First-principles data

TiIn₂ [P6/mmm] / optB86b-vdW / volume 20.7 Å³ per atom
UO₃ [P4/mbm] / HSE06 hybrid DFT / volume 18.2 Å³ per atom; vs measured: UO3 (Pm-3m): volume 17.82 Å³/atom (diffraction)
LaLuCu2O6 [R32], at 8 GPa / r2SCAN-L / volume 10.7 Å³ per atom
Al₇As₄Sb₃ [R3m] / PET-OMat-S+D3(BJ) (machine-learned potential) / volume 25.4 Å³ per atom
Al₃GaBP₅ [Cm], uniaxial strain ε = -2% along [001] / PET-OMat-S+D3(BJ) (machine-learned potential) / volume 18.1 Å³ per atom
MgZrAu₂Ga₂ [P6̄m2] / r2SCAN meta-GGA / volume 18.1 Å³ per atom
SrBiSbO6 [P-31m], random alloy / r2SCAN meta-GGA / volume 15.3 Å³ per atom
Mn₃Al [Fm3̄m] / r2SCAN meta-GGA / volume 14.7 Å³ per atom